We ran DFT (r2SCAN) on chalcopyrite copper indium disulfide (#122) (ε_biax = +1% in the (001) plane) and found that its volume is 21.4 A^3/atom. In experiments on unstrained CuInS2 (I-42d), the volume is 21.04 Å³/atom (diffraction).
When rhombohedral BiMgSc₂O₆ (#146) is calculated with r2SCAN shifted to the HSE06 gap, the theoretical onset–gap separation (E_onset − E_gap) is 0.07 eV, the photon energy hν at the 10 per micron onset of direct absorption is 1.34 eV, the 589 nm absorption coefficient due to k-conserving transitions is 0.00 per μm and the theoretical maximum power conversion efficiency of a 0.5 μm thick solar cell from direct absorption is 10.7 %.
We ran r2SCAN+U shifted to the HSE06 gap on monoclinic Sr₃CoNbO₇ (#8) and found that its refractive index at 589 nm normal to the bc plane is 2.20, its refractive index n along [010] at λ = 589 nm is 2.28 and its refractive index along the c axis at 589 nm is 2.34.
When a neutral missing Ca atom in monoclinic calcium pyroniobate (2a site (0.23, 0.42, 0.41), Ca-rich conditions) is calculated with DFT (r2SCAN), the total magnetic moment change ΔM is 0.0 Bohr magnetons.
We ran r2SCAN+rVV10 on amorphous (TeO₂)₀.₈(WO₃)₀.₂ (remark: a learned potential made the glass) and found that its phonon heat capacity Cv(100 K) in the harmonic approximation is 0.172 J/(g K), its phonon heat capacity Cv(150 K) in the harmonic approximation is 0.239 J/(g K), its phonon heat capacity Cv(200 K) in the harmonic approximation is 0.288 J/(g K), its phonon heat capacity Cv(250 K) in the harmonic approximation is 0.325 J/(g K), its phonon heat capacity Cv(300 K) in the harmonic approximation is 0.353 J/(g K) and its phonon heat capacity Cv(400 K) in the harmonic approximation is 0.389 J/(g K).
We ran DFT (r2SCAN) on orthorhombic Pd₄Cu₄Au₃ (#71) and found that its Pd 4d contribution to N(EF) in states per eV per Pd atom is 0.26, its Cu 3d contribution to N(EF) in states per eV per Cu atom is 0.11 and its Au 5d contribution to N(EF) in states per eV per Au atom is 0.090.
We ran DFT (r2SCAN) on orthorhombic LaZrO₂N (#62) (at T = 600 K) and found that its median free path of the heat carriers is 7.7 nm, its median phonon group velocity (heat-carrying modes) is 3.0 km s⁻¹ and its median lifetime of heat-carrying phonons is 2.9 ps.
We ran vdW-DF-C09 on the (010) surface of KAuCdS2 (P2/c) (21.4 Å film) and found that its surface energy per unit area is 0.73 J/m².